Simulation summary

* Ag12Al5Zn (P-62m, #189): r2SCAN+SOC calculated electronic band gap 0.00 eV
* Bi3O4Cl (C2/c, #15), geometry: r2SCAN: CAM-B3LYP calculated electronic band gap 6.49 eV; vs experiment: optical gap 2.79 eV (at an unstated temperature, on a powder)
* Cu3Ag6In2 (C2/m, #12): HSE12s+SOC calculated electronic band gap 0.00 eV
* beta-Bi2Pd: hybrid DFT (HSE06) calculated electronic band gap 0.00 eV; vs experiment: band gap 0 eV (a metal, no gap)
* Mg2Sb3As (C2): DFT-PBEsol calculated electronic band gap 0.66 eV
* Ba2RhPt4Sb3 (P-4m2, #115): DFT (r2SCAN) calculated electronic band gap 0.00 eV
* BeZnSn2As4(100) slab (I-42m, #121), film thickness 14.4 Å: hybrid DFT (HSE06) calculated electronic band gap 0.33 eV
* MnGe2Se4 (Pnma): hybrid DFT (HSE06) calculated electronic band gap 1.47 eV
* Na2CaGeCl6 (R3, #146): hybrid DFT (HSE06) calculated electronic band gap 5.06 eV
* Cu3In2Sn3 (R-3m): hybrid DFT (HSE06) (remark: doubtful: it relaxed to a cell whose proportions differ from the given one's by over 8%) calculated electronic band gap 0.00 eV
* AgMnF6 (P-1, #2): hybrid DFT (HSE06) calculated electronic band gap 2.32 eV
* Mg6MnVO8 (P4/mmm): hybrid DFT (HSE06) calculated electronic band gap 2.82 eV
* RuSiO6 (P-3, #147): r2SCAN+U+rVV10 calculated electronic band gap 2.85 eV
* C18H16N14O2Zn (P-1, #2): r2SCAN+rVV10 calculated electronic band gap 3.27 eV
* AgVI4 (C2, #5): HLE16 calculated electronic band gap 0.81 eV
* monoclinic InSe (C2/m): HSE06+D3(BJ) calculated electronic band gap 1.66 eV; vs experiment: InSe (phase not stated): band gap 1.3 eV (300 K)
* ZrTiAsP (P63mc, #186): DFT (r2SCAN) calculated electronic band gap 0.00 eV
* GaAl7O12 (R-3, #148): hybrid DFT (HSE06) calculated electronic band gap 7.41 eV
* VAs2O7 (P21): hybrid DFT (HSE06) calculated electronic band gap 3.08 eV
* RbSrTaS4 (Pnma, #62): r2SCAN+rVV10 calculated electronic band gap 2.62 eV
* BiHg4Se2Cl5 (P21/c, #14): hybrid DFT (HSE06) calculated electronic band gap 3.06 eV; vs experiment: band gap 2.53 eV (powder, diffuse reflectance)
* rutile HfO2: GW (G₀W₀@PBEsol) calculated electronic band gap 5.65 eV; vs experiment: HfO2 (amorphous): band gap 5.7 eV (electron energy loss spectroscopy)
* TiTaNi2Al4 (Pmm2, #25): hybrid DFT (HSE06) calculated electronic band gap 0.00 eV
* CoSi (Pnma, #62): optB86b-vdW calculated electronic band gap 0.00 eV
* C13H17NO4S (P21, #4): hybrid DFT (HSE06) calculated electronic band gap 5.28 eV
* TeSO5 (P212121): hybrid DFT (HSE06) calculated electronic band gap 4.76 eV
* MgGe3Br8 (R-3m, #166): hybrid DFT (HSE06) calculated electronic band gap 3.23 eV
* LaMg3Bi3 (R-3, #148): hybrid DFT (HSE06) calculated electronic band gap 1.04 eV
* MgAg2GeSe4 (I-4), +0.8% uniaxial strain along [100]: hybrid DFT (HSE06) calculated electronic band gap 1.59 eV
* Rb2WOCl5 (I4mm, #107), under uniaxial strain of +0.75% in the [001] direction: BLYP calculated electronic band gap 0.00 eV
* C11H13F3O7 (P21, #4): hybrid DFT (HSE06) calculated electronic band gap 6.92 eV
* ScHfAg4 (P4/mmm, #123): DFT (LDA) calculated electronic band gap 0.00 eV